{"formula": "Y4N3", "sg": "Pm-3m", "xc": "r²SCAN", "energy above hull [meV/atom]": 94, "cohesive energy [eV/atom]": 5.99, "states at Fermi level [per eV per atom]": 0.36, "unenhanced Sommerfeld coefficient [mJ/(mol K²)]": 5.95, "density [g/cm³]": 5.62}
{"formula": "Mo2BeB", "sg": "Amm2", "case": "element: Mo", "xc": "r²SCAN, harmonic, at constant volume", "harmonic heat capacity at 298 K by r2SCAN [J/(mol K)]": 72.0}
{"formula": "BaSrHg₄", "sg": "P6/mmm", "xc": "r²SCAN", "energy above hull [meV/atom]": 0.0, "cohesive energy [eV/atom]": 1.52, "states at Fermi level [per eV per atom]": 0.73, "unenhanced Sommerfeld coefficient [mJ/(mol K²)]": 10.38, "density [g/cm³]": 9.30, "formation energy with spin-orbit coupling [eV/atom]": -0.631}
{"formula": "YTiAsO", "sg": "P4/nmm", "xc": "r²SCAN", "energy above hull [meV/atom]": 110, "cohesive energy [eV/atom]": 5.86, "states at Fermi level [per eV per atom]": 0.47, "unenhanced Sommerfeld coefficient [mJ/(mol K²)]": 4.40, "density [g/cm³]": 5.42}
{"formula": "TaNb2Mo5", "sg": "I4/mmm", "xc": "PBEsol+DMFT", "electronic heat capacity coefficient γ [mJ/(mol K²)]": 10.832}
{"formula": "RuRh3", "sg": "P63/mmc", "xc": "PBEsol+DMFT", "electronic heat capacity coefficient γ [mJ/(mol K²)]": 17.748, "expt.": "Rh0.75Ru0.25 (alloy, Fm-3m): Sommerfeld coefficient 4.385 mJ/(mol K²) (low-temperature specific heat)"}
{"formula": "ScSb3Te6", "sg": "R-3m", "xc": "r²SCAN+rVV10", "vibrational entropy (50 K) [J/(mol K)]": 87, "vibrational entropy (100 K) [J/(mol K)]": 208, "vibrational entropy (200 K) [J/(mol K)]": 364, "vibrational entropy (298 K) [J/(mol K)]": 460, "vibrational entropy (600 K) [J/(mol K)]": 632, "vibrational entropy (1000 K) [J/(mol K)]": 759}
{"formula": "SrCa2GeO", "sg": "P4/mmm", "xc": "r²SCAN", "energy above hull [meV/atom]": 63, "cohesive energy [eV/atom]": 4.20, "states at Fermi level [per eV per atom]": 0.005, "unenhanced Sommerfeld coefficient [mJ/(mol K²)]": 0.060, "density [g/cm³]": 3.79}
{"formula": "FeAlGe(001)", "sg": "P4/nmm", "case": "5.5 Å slab", "xc": "PBEsol+DMFT", "electronic heat capacity coefficient γ [mJ/(mol K²)]": 8.445}
{"formula": "AgTcF₆", "sg": "R3̄", "xc": "r²SCAN", "energy above hull [meV/atom]": 0.0, "cohesive energy [eV/atom]": 3.88, "states at Fermi level [per eV per atom]": 0.56, "unenhanced Sommerfeld coefficient [mJ/(mol K²)]": 10.64, "density [g/cm³]": 4.63}
{"formula": "wulfenite (PbMoO₄)", "xc": "r²SCAN", "vibrational entropy (50 K) [J/(mol K)]": 23.4, "vibrational entropy (100 K) [J/(mol K)]": 60.0, "vibrational entropy (200 K) [J/(mol K)]": 118.2, "vibrational entropy (298 K) [J/(mol K)]": 161.4, "vibrational entropy (600 K) [J/(mol K)]": 252.0, "vibrational entropy (1000 K) [J/(mol K)]": 324.6, "expt.": "standard entropy 166.1 J/(mol K) (298.15 K, evaluated compilation)"}
{"formula": "HfNbN", "sg": "P4/nmm", "xc": "PBEsol+DMFT", "electronic heat capacity coefficient γ [mJ/(mol K²)]": 3.915}
{"formula": "Ir₃TiAl₄", "sg": "P2/m", "case": "cell parameters taken from Ir₃CuAl₄", "xc": "PBEsol+DMFT", "electronic heat capacity coefficient γ [mJ/(mol K²)]": 7.432}
{"formula": "Hf₂VS₂Se₄", "sg": "P3̄m1", "case": "[0001] axis strained uniaxially by +0.8%", "xc": "PBEsol+DMFT", "electronic heat capacity coefficient γ [mJ/(mol K²)]": 28.683}
{"formula": "Y₂AgZnAs₂O₂", "sg": "P4̄m2", "xc": "r²SCAN", "energy above hull [meV/atom]": 76, "cohesive energy [eV/atom]": 4.91, "states at Fermi level [per eV per atom]": 0.18, "unenhanced Sommerfeld coefficient [mJ/(mol K²)]": 3.36, "density [g/cm³]": 6.25}
{"formula": "Y₃Mg₃AuAl₂", "sg": "P6̄2m", "xc": "r²SCAN", "energy above hull [meV/atom]": 0.0, "cohesive energy [eV/atom]": 3.63, "states at Fermi level [per eV per atom]": 0.41, "unenhanced Sommerfeld coefficient [mJ/(mol K²)]": 8.73, "density [g/cm³]": 4.68, "formation energy with spin-orbit coupling [eV/atom]": -0.520}